Computed values

intermetallic IrRu5 in Cmmm, at 3 GPa; DFT-r2SCAN; longest distance from Ru to its first shell of neighbours 2.686 Å; change in volume -0.855 %
stannite Cu2HgSnSe4; DFT-r2SCAN; zero point swelling 0.42 % of volume; volume at 300 K 24.92 Å³/atom; density at 300 K 6.35 g/cm³; static bulk modulus 60 GPa; bulk modulus at 0 K 59 GPa; bulk modulus at 300 K 58 GPa [experimental value: volume 24.25 Å³/atom (diffraction), density 6.514 g/cm³ (tetragonal, calculated from lattice parameters, X-ray)]
strontium rhodium silver carbide Sr2RhAgC in P4/mmm; DFT-r2SCAN; daylight through a 10 nm film 37 %; width of hyperbolic range 0.00 eV; mean interband ε2 from 800 to 2500 nm 10
YCuTeS in P21/c, Fe atom occupying a Cu lattice site (Fe_Cu); r2SCAN with HSE06 band edges (remark: further charges may be stable); zero phonon line (hole capture at charge 0) 0.71 eV; relaxation energy (hole capture at charge 0) 0.16 eV; mean phonon energy (hole capture at charge 0) 18 meV; lower bound on the Huang Rhys factor (hole capture at charge 0) 9.2; classical barrier to nonradiative capture (hole capture at charge 0) 0.45 eV; emission peak if radiative (hole capture at charge 0) 0.55 eV
intermetallic Ca3Pd3Ag in Cmcm; DFT-r2SCAN; unscreened plasma energy of free electrons 3.72 eV; least unscreened plasma energy over polarisations 3.57 eV; lowest plasmon 8.95 eV; plasmonic quality −ε1/ε2 at 633 nm 0.37; sunlight absorbed by an opaque piece 42 %; daylight through a 10 nm film 40 %
Li7NbO6 in R3, Cl on O's site, site 9b at 0.05 0.35 0.93; r2SCAN with HSE06 band edges (remark: further charges may be stable; The perfect crystal gains by a distortion that a defect or a carrier set off in another calculation, so it is probably unstable at 0 K, and these numbers are for the undistorted form); zero phonon line (hole capture at charge 0) 4.38 eV; relaxation energy (hole capture at charge 0) 1.04 eV; mean phonon energy (hole capture at charge 0) 83 meV; lower bound on the Huang Rhys factor (hole capture at charge 0) 12.5; emission peak if radiative (hole capture at charge 0) 3.34 eV
yttrium mercury oxide Y2HgO4 in C2/m; DD-RSH-CAM with spin-orbit coupling; calculated band gap 4.75 eV
cobalt gallium boride Co2GaB in C2/m; DFT-r2SCAN; density 8.34 g/cm³; energy above competing phases 68 meV/atom; cohesive energy 4.79 eV/atom; states at Fermi level 0.35 per eV per atom
lithium palladium hydride LiPdH in P4/mmm; DFT-r2SCAN; states at the Fermi level per eV per atom of its element (Pd 4d) 0.079; states at the Fermi level per eV per atom of its element (H 1s) 0.048
Sr2CaSnO in P4/mmm; r2SCAN+rVV10; quadrupole coupling size (O) 1.05 MHz; highest NQR line (O) 0.316 MHz
tetragonal perovskite SrRuO3 in I4/mcm, +2% uniaxial strain along [001], other dimensions held; MACE-MPA-0 (machine-learned potential); lowest optical phonon at the zone centre (negative if imaginary) -61.37 cm⁻¹
Sc4SiN3(511) surface in C2/m; DFT-r2SCAN; surface energy 1.26 J/m2
MnGe4Se5 in I4; DFT-HSE06; calculated band gap 1.08 eV
cesium uranium oxide Cs3U2O7 in Cmcm; DFT-HSE06; sizes of the largest moments within atomic spheres (U) 0.83 μB
film of BaTe(100) (Fm-3m) on NdBO3(101) (Pnma); r2SCAN+rVV10; work of separation 1.12 J/m²; shortest distance across 2.78 Å; interface dipole 0.58 eV
ZnP2S6 in C2/c, Al atom occupying a Zn lattice site (Al_Zn); r2SCAN with HSE06 band edges; transition level above valence band (+1/-1) 1.77 eV; transition level below conduction band (+1/-1) 1.27 eV
AgGaS2 in P3m1; DFT-HSE06; calculated band gap 1.83 eV [experimental value: AgGaS2 (I-42d): band gap 2.56 eV]
Fr4SF2 in Cmmm; DFT-r2SCAN; electronic permittivity by r2SCAN 3.46
BaMgGeSe4 in P21/m; DFT-HSE06; calculated least direct gap 2.14 eV; calculated band gap with spin-orbit coupling 2.04 eV
intermetallic YNbPt2Sn2 in Pmn21, electron carriers; HSE06 + SOC; Seebeck coefficient at 300 K (doping 1e+18 per cm³) -527 μV/K; Seebeck coefficient at 300 K (doping 1e+19 per cm³) -331 μV/K; Seebeck coefficient at 300 K (doping 1e+20 per cm³) -154 μV/K; Seebeck coefficient at 300 K (doping 1e+21 per cm³) -52 μV/K
YbHCl in P4/nmm; DFT-r2SCAN; mean phonon frequency (Yb) 87 cm-1; mean phonon frequency (H) 975 cm-1; mean phonon frequency (Cl) 174 cm-1
La3Ni3Al in Cmcm; DFT-r2SCAN; field gradient Vzz (Al) 1.92 ×10²¹ V/m²; field gradient's asymmetry (Al) 0.59; quadrupole coupling size (Al) 6.81 MHz; highest NQR line (Al) 1.93 MHz
intermetallic InBi4 in C2/m; r2SCAN+rVV10; elastic constant (C46) 2.0 GPa
4H-SiC in P63mc, O on C's site next to interstitial N; DFT-r2SCAN (remark: O_C–N_i(0) can rearrange into a lower defect; O_C–N_i can rearrange into a lower defect; N_i can rearrange into a lower defect); binding energy (positive if they attract) (O_C(+1) + N_i(-1) → O_C–N_i(0)) 3.06 eV